DFT results

| formula | space group | system | theory | remark | result | experimental value |
|---|---|---|---|---|---|---|
| indium oxyfluoride | Pmmn, no. 59 | - | r2SCAN+rVV10 | - | F 2p electron count per atom (filled states) 5.5; band center ε_2p − E_VBM of occupied F states -3.64 eV | - |
| BaSrGaGeN | P2₁/m, no. 11 | - | r2SCAN + SOC | The undoped crystal's own electrons and holes change the coefficient by 10 μV/K or more up to 10¹⁹ per cm³ at 300 K, up to 10²⁰ at 600 K and up to 10²⁰ at 900 K, and the second set's often at heavier doping and lower temperature too. Those values hang on the gap, and on giving electrons and holes the same relaxation time. r2SCAN usually makes a gap too narrow. HSE06 gives these bands a gap of 0.37 eV | thermoelectric power of the undoped crystal along its lowest-resistivity direction at room temperature 234 μV/K; thermoelectric power of the undoped crystal along its lowest-resistivity direction at 600 K 178 μV/K; thermoelectric power of the undoped crystal along its lowest-resistivity direction at 900 K 149 μV/K; undoped Seebeck coefficient along the second-best conducting direction at room temperature -228 μV/K; undoped Seebeck coefficient along the second-best conducting direction at 600 K -190 μV/K; undoped Seebeck coefficient along the second-best conducting direction at 900 K -180 μV/K | - |
| Ta₂Ni₉Ga | P4/mmm, no. 123 | - | r²SCAN | - | product of resistivity and electron mean free path along the least favourable axis 54.1 ×10⁻¹⁶ Ω m² | - |
| Na₂PtO₂ | Immm, no. 71 | at 300 K | r²SCAN | - | upper cut-off frequency enclosing 50% of the integrated spectral thermal conductivity κ(ω) 91 cm-1; upper cut-off frequency enclosing 90% of the integrated spectral thermal conductivity κ(ω) 189 cm-1 | - |
| kappa-Hf₉W₄Ni | - | - | r²SCAN | - | shear modulus of elasticity 61.7 GPa; modulus of elasticity 163 GPa; transverse contraction ratio 0.32; crystal density 14.5 g/cm³; bulk modulus −V(∂P/∂V) 154 GPa; universal anisotropy factor AU 0.01 | - |
| (101̄1) Ba₂Zn₂Bi₂O surface | P6₃/mmc, no. 194 | outermost layer half a plane of Ba, subsurface Bi | r2SCAN+rVV10 | - | vacuum work function 3.70 eV | - |
| AcSn3 | R-3m | (0001) surface | r²SCAN | - | E_surf 0.49 J/m2 | - |
| amorphous Ti59Al29Ta12 oxide | - | - | r2SCAN+rVV10 | a learned potential made the glass; this method failed its lab check; its conductivities tend to be low | κAF at room temperature 1.10 W m⁻¹ K⁻¹; coefficient of thermal diffusivity at room temperature 0.438 mm²/s | - |
| MgMnGa₂O₆ | R3, no. 146 | - | r2SCAN+U | - | shear modulus of elasticity 104 GPa; modulus of elasticity 268 GPa; transverse contraction ratio 0.28; crystal density 5.42 g/cm³; bulk modulus −V(∂P/∂V) 205 GPa; universal anisotropy factor AU 0.13 | - |
| Sc₂MoIr₅B₂ | P4/mbm, no. 127 | - | r²SCAN | - | orbital-resolved DOS at EF for Sc 3d (eV⁻¹ per Sc atom) 0.16; orbital-resolved DOS at EF for Mo 4d (eV⁻¹ per Mo atom) 1.32; orbital-resolved DOS at EF for Ir 5d (eV⁻¹ per Ir atom) 0.44; orbital-resolved DOS at EF for B 2p (eV⁻¹ per B atom) 0.15 | - |
| black phosphorus | - | P vacancy (Vac_{P}) | HSE | - | acceptor ionization energy (0/-1) 0.02 eV | - |
| CoGa2TiO6 | R3 | at 600 K | r2SCAN+U | - | κL along a 3.7 W m⁻¹ K⁻¹; κL,b 3.7 W m⁻¹ K⁻¹; κ_lat (c axis) 3.9 W m⁻¹ K⁻¹ | - |
| vanadyl hydroxide | C2/c, no. 15 | at 300 K | r2SCAN+U+rVV10 | - | 50% quantile of the κL-weighted phonon frequency distribution for a 100 nm grain size 133 cm-1; 90% quantile of the κL-weighted phonon frequency distribution for a 100 nm grain size 352 cm-1 | - |
| Mn₅As₄ | I4/m, no. 87 | - | r²SCAN | - | Mn 3d electron count per atom (filled states) 5.6; manganese 3d band centre (filled states only, Fermi level at zero) -3.41 eV; As 4s electron count per atom (filled states) 1.7; arsenic 4s band centre (filled states only, Fermi level at zero) -11.49 eV; As 4p electron count per atom (filled states) 4.0; arsenic 4p band centre (filled states only, Fermi level at zero) -3.57 eV | - |
| AgAlSe₂(110)/InGaP₂(100) [zincblende (110)] interface, coincidence cell 2 | - | - | r2SCAN+rVV10 | this method missed its lab check | valence-band edge of AgAlSe₂ above that of InGaP₂ -0.45 eV; conduction-band edge of AgAlSe₂ above that of InGaP₂ -0.06 eV | - |
| LaAg₃ | Pmmn, no. 59 | - | r²SCAN | - | Re εr at 633 nm wavelength -7.9; imaginary part of the relative permittivity at 633 nm 11 | - |
| Sr₆InRu₂O₁₂ | C2/m, no. 12 | - | r²SCAN | - | O 2p electron count per atom (filled states) 5.1; oxygen 2p band centre (filled states only, Fermi level at zero) -3.76 eV | - |
| Ca3SiO | Imma | V on Ca's site, site 8g at 0.25 0.52 0.25, in the growth that favours it most | r2SCAN with HSE06 band edges | - | formation energy ΔEf with the Fermi level at the center of the bandgap 1.92 eV | - |
| Ni₂AgZn | Fm3̄m, no. 225 | at 16 GPa | WC | - | lowest optical-branch frequency at the BZ center (negative for an imaginary mode) 203.8 cm-1 | - |
| ScMg₂Ir | Cmcm, no. 63 | - | r²SCAN | metallic, and in good metals electrons carry most of the heat | K/μ 2.95; longitudinal speed of sound 4.53 km s⁻¹; transverse elastic wave velocity vt 2.19 km s⁻¹; Debye-averaged speed of sound 2.46 km s⁻¹; θD 272 K; κ_min 0.68 W m⁻¹ K⁻¹ | - |
| Ba₃AlN₃ | P2₁/c, no. 14 | - | r²SCAN | - | Ba 5p electron count per atom (filled states) 5.9; band center ε_5p − E_VBM of occupied Ba states -12.68 eV; Al 3p electron count per atom (filled states) 1.1; band center ε_3p − E_VBM of occupied Al states -3.26 eV; N 2p electron count per atom (filled states) 4.7; band center ε_2p − E_VBM of occupied N states -1.38 eV | - |
| ZrTiTe₄ | P2/m, no. 10 | - | phonons alone in PBEsol, at 300 K | - | electronic mean free path ℓ at room temperature 5.9 nm | - |
| YBCO (Ba2YCu3O7) | - | - | r²SCAN | - | V/N 13.2 A^3/atom | volume = 13.25 Å³/atom (diffraction) |
| Y₂Rh₂Zn | Immm, no. 71 | - | r²SCAN | - | bulk modulus B0 113 GPa | - |
| LaAsO₃ | P2₁/m, no. 11 | mobile electrons | HSE06 + SOC | - | maximum power factor divided by relaxation time at room temperature 7.7 ×10¹⁰ W/(m K² s); maximum power factor divided by relaxation time at 600 K 21 ×10¹⁰ W/(m K² s); maximum power factor divided by relaxation time at 900 K 32 ×10¹⁰ W/(m K² s) | - |
| MnNi₆As | Fm3̄m, no. 225 | - | r²SCAN | - | crystal density 8.92 g/cm³; ΔE vs. competing phases 53 meV per atom; E_coh 4.40 eV per atom; D(EF) 0.56 per eV per atom | - |
| Sc₆Ru₅ | Immm, no. 71 | - | r2SCAN+SOC | - | electronic density of states near the Fermi level (within about 0.4 eV) 0.645 states/eV per atom | - |
| Ba₃CaSn₂O₆ | P3̄m1, no. 164 | holes | HSE06 + SOC | - | thermopower at room temperature for a doping level of 1e+18 cm⁻³ 462 μV/K; thermopower at room temperature for a doping level of 1e+19 cm⁻³ 268 μV/K; thermopower at room temperature for a doping level of 1e+20 cm⁻³ 103 μV/K; thermopower at room temperature for a doping level of 1e+21 cm⁻³ 26 μV/K | - |
| YAlF6 | Fm-3m | Al on Y's site | HSE | further charges may be stable | ε(+1/0) − Ev 0.99 eV; donor ionization energy (+1/0) 8.58 eV | - |
| NiW₀.₇₅Mo₀.₂₅O₄ | P2/c, no. 13 | random solid solution | r2SCAN+U | - | avg. NN spacing (W–O) 1.94 Å; avg. NN spacing (Mo–O) 1.94 Å | - |
| Ni4AlPSe4 | P3m1 | - | r2SCAN+rVV10 | - | V/N 16.5 A^3/atom | - |
| Ba₂Sr₂AsSbBr₂ | P2/m, no. 10 | - | r2SCAN+D4 | doubtful | orientationally averaged electronic relative permittivity εr,∞ 5.451; directionally averaged long-wavelength refractive index 2.335 | - |